{"formula": "RhPd6Pt12", "sg": "R-3", "xc": "r²SCAN", "distance to the convex hull [meV per atom]": 14, "cohesive energy [eV/atom]": 5.19, "DOS(EF) [per eV per atom]": 1.38, "band value of the electronic specific heat coefficient [mJ/(mol K²)]": 61.6, "volumetric mass density [g/cc]": 17.81, "formation energy per atom including spin-orbit coupling [eV/atom]": -0.025}
{"formula": "CoRuZnGe", "sg": "F-43m", "xc": "r²SCAN", "distance to the convex hull [meV per atom]": 97, "cohesive energy [eV/atom]": 4.19, "DOS(EF) [per eV per atom]": 0.27, "band value of the electronic specific heat coefficient [mJ/(mol K²)]": 2.56, "volumetric mass density [g/cc]": 9.84}
{"formula": "V3SiB4", "sg": "Pmmm", "xc": "r²SCAN", "distance to the convex hull [meV per atom]": 90, "cohesive energy [eV/atom]": 6.11, "DOS(EF) [per eV per atom]": 0.42, "band value of the electronic specific heat coefficient [mJ/(mol K²)]": 7.84, "volumetric mass density [g/cc]": 5.27}
{"formula": "Zr2Ag2In", "sg": "Cmmm", "xc": "r²SCAN", "distance to the convex hull [meV per atom]": 38, "cohesive energy [eV/atom]": 4.09, "DOS(EF) [per eV per atom]": 0.76, "band value of the electronic specific heat coefficient [mJ/(mol K²)]": 9.00, "volumetric mass density [g/cc]": 8.51}
{"formula": "Mg6AuGa2", "sg": "P-62m", "xc": "r²SCAN", "distance to the convex hull [meV per atom]": 5, "cohesive energy [eV/atom]": 2.43, "DOS(EF) [per eV per atom]": 0.35, "band value of the electronic specific heat coefficient [mJ/(mol K²)]": 7.47, "volumetric mass density [g/cc]": 4.55, "formation energy per atom including spin-orbit coupling [eV/atom]": -0.284}
{"formula": "NbS2", "sg": "P63mc", "xc": "r2SCAN+rVV10", "distance to the convex hull [meV per atom]": 0.0, "DOS(EF) [per eV per atom]": 0.49, "band value of the electronic specific heat coefficient [mJ/(mol K²)]": 3.45, "volumetric mass density [g/cc]": 4.42, "experimental value": "NbS2 (P63/mmc): Sommerfeld coefficient = 18.39 mJ/(mol K²) (below 10 K, from the heat capacity, on a polycrystal); NbS2 (phase not stated): density = 4.6 g/cm³"}
{"formula": "La2Ag3Ga4Al", "sg": "P-4m2", "xc": "r²SCAN", "distance to the convex hull [meV per atom]": 51, "cohesive energy [eV/atom]": 3.62, "DOS(EF) [per eV per atom]": 0.40, "band value of the electronic specific heat coefficient [mJ/(mol K²)]": 9.4, "volumetric mass density [g/cc]": 7.20}
{"formula": "MnTi6S12", "sg": "C2/m", "xc": "r²SCAN", "distance to the convex hull [meV per atom]": 0.0, "cohesive energy [eV/atom]": 5.02, "DOS(EF) [per eV per atom]": 0.38, "band value of the electronic specific heat coefficient [mJ/(mol K²)]": 16.9, "volumetric mass density [g/cc]": 3.32}
{"formula": "ScNb2Pt9", "sg": "P4/mmm", "xc": "r²SCAN", "distance to the convex hull [meV per atom]": 56, "cohesive energy [eV/atom]": 6.47, "DOS(EF) [per eV per atom]": 0.63, "band value of the electronic specific heat coefficient [mJ/(mol K²)]": 17.9, "volumetric mass density [g/cc]": 17.49, "formation energy per atom including spin-orbit coupling [eV/atom]": -0.776}
{"formula": "NdIrSi3", "sg": "I4mm", "xc": "r²SCAN", "remark": "4f levels left out", "distance to the convex hull [meV per atom]": 0.0, "DOS(EF) [per eV per atom]": 0.27, "band value of the electronic specific heat coefficient [mJ/(mol K²)]": 3.20, "volumetric mass density [g/cc]": 7.89, "formation energy per atom including spin-orbit coupling [eV/atom]": -0.850}
{"formula": "Co3Ru", "sg": "I4/mmm", "xc": "r²SCAN", "distance to the convex hull [meV per atom]": 139, "cohesive energy [eV/atom]": 4.98, "DOS(EF) [per eV per atom]": 0.74, "band value of the electronic specific heat coefficient [mJ/(mol K²)]": 6.96, "volumetric mass density [g/cc]": 9.71}
{"formula": "PdBi4", "sg": "P4/nbm", "xc": "r2SCAN+rVV10", "distance to the convex hull [meV per atom]": 56, "cohesive energy [eV/atom]": 3.00, "DOS(EF) [per eV per atom]": 0.42, "band value of the electronic specific heat coefficient [mJ/(mol K²)]": 5.00, "volumetric mass density [g/cc]": 11.27, "formation energy per atom including spin-orbit coupling [eV/atom]": -0.051}
{"formula": "MnRu6Al5", "sg": "Cmmm", "xc": "r²SCAN", "distance to the convex hull [meV per atom]": 3, "cohesive energy [eV/atom]": 5.55, "DOS(EF) [per eV per atom]": 0.67, "band value of the electronic specific heat coefficient [mJ/(mol K²)]": 18.8, "volumetric mass density [g/cc]": 8.33}
{"formula": "KCdCo2Br8", "sg": "P1", "xc": "r2SCAN+U+rVV10", "distance to the convex hull [meV per atom]": 107, "DOS(EF) [per eV per atom]": 0.24, "band value of the electronic specific heat coefficient [mJ/(mol K²)]": 6.8, "volumetric mass density [g/cc]": 4.24}
{"formula": "K2CrVN4", "sg": "I-4", "xc": "r²SCAN", "distance to the convex hull [meV per atom]": 21, "cohesive energy [eV/atom]": 4.36, "DOS(EF) [per eV per atom]": 0.21, "band value of the electronic specific heat coefficient [mJ/(mol K²)]": 3.92, "volumetric mass density [g/cc]": 3.12}
{"formula": "CuGaCrSe4", "sg": "P4122", "xc": "r²SCAN", "distance to the convex hull [meV per atom]": 84, "cohesive energy [eV/atom]": 3.47, "DOS(EF) [per eV per atom]": 0.54, "band value of the electronic specific heat coefficient [mJ/(mol K²)]": 8.89, "volumetric mass density [g/cc]": 5.79}
{"formula": "BaSrGaAl", "sg": "Amm2", "xc": "r²SCAN", "distance to the convex hull [meV per atom]": 59, "cohesive energy [eV/atom]": 2.90, "DOS(EF) [per eV per atom]": 0.98, "band value of the electronic specific heat coefficient [mJ/(mol K²)]": 9.24, "volumetric mass density [g/cc]": 3.82}
{"formula": "Hf2Ni3Ag", "sg": "P4mm", "xc": "r²SCAN", "distance to the convex hull [meV per atom]": 105, "cohesive energy [eV/atom]": 5.24, "DOS(EF) [per eV per atom]": 0.39, "band value of the electronic specific heat coefficient [mJ/(mol K²)]": 5.46, "volumetric mass density [g/cc]": 11.8, "formation energy per atom including spin-orbit coupling [eV/atom]": -0.318}
{"formula": "Eu2MgVO6", "sg": "C2/m", "xc": "r²SCAN", "distance to the convex hull [meV per atom]": 39, "cohesive energy [eV/atom]": 5.86, "DOS(EF) [per eV per atom]": 0.94, "band value of the electronic specific heat coefficient [mJ/(mol K²)]": 22.2, "volumetric mass density [g/cc]": 6.94}
{"formula": "Pd6ZnSb", "sg": "P4/mmm", "xc": "r²SCAN", "distance to the convex hull [meV per atom]": 32, "cohesive energy [eV/atom]": 3.95, "DOS(EF) [per eV per atom]": 0.64, "band value of the electronic specific heat coefficient [mJ/(mol K²)]": 12.16, "volumetric mass density [g/cc]": 11.16, "formation energy per atom including spin-orbit coupling [eV/atom]": -0.368}
{"formula": "Ru2AuZn9", "sg": "P4/mmm", "xc": "r²SCAN", "distance to the convex hull [meV per atom]": 30, "cohesive energy [eV/atom]": 2.59, "DOS(EF) [per eV per atom]": 0.34, "band value of the electronic specific heat coefficient [mJ/(mol K²)]": 9.6, "volumetric mass density [g/cc]": 9.82, "formation energy per atom including spin-orbit coupling [eV/atom]": -0.150}
{"formula": "Ca3Zn2Bi4", "sg": "C2/m", "xc": "r2SCAN+rVV10", "distance to the convex hull [meV per atom]": 33, "cohesive energy [eV/atom]": 2.88, "DOS(EF) [per eV per atom]": 0.23, "band value of the electronic specific heat coefficient [mJ/(mol K²)]": 4.95, "volumetric mass density [g/cc]": 7.18, "formation energy per atom including spin-orbit coupling [eV/atom]": -0.622}
{"formula": "La6InGe2S14", "sg": "P3", "xc": "r²SCAN", "distance to the convex hull [meV per atom]": 42, "cohesive energy [eV/atom]": 5.09, "DOS(EF) [per eV per atom]": 0.17, "band value of the electronic specific heat coefficient [mJ/(mol K²)]": 9.4, "volumetric mass density [g/cc]": 4.62}
{"formula": "Sc6Co2Rh", "sg": "Immm", "xc": "r²SCAN", "distance to the convex hull [meV per atom]": 41, "cohesive energy [eV/atom]": 4.68, "DOS(EF) [per eV per atom]": 0.68, "band value of the electronic specific heat coefficient [mJ/(mol K²)]": 14.31, "volumetric mass density [g/cc]": 4.82}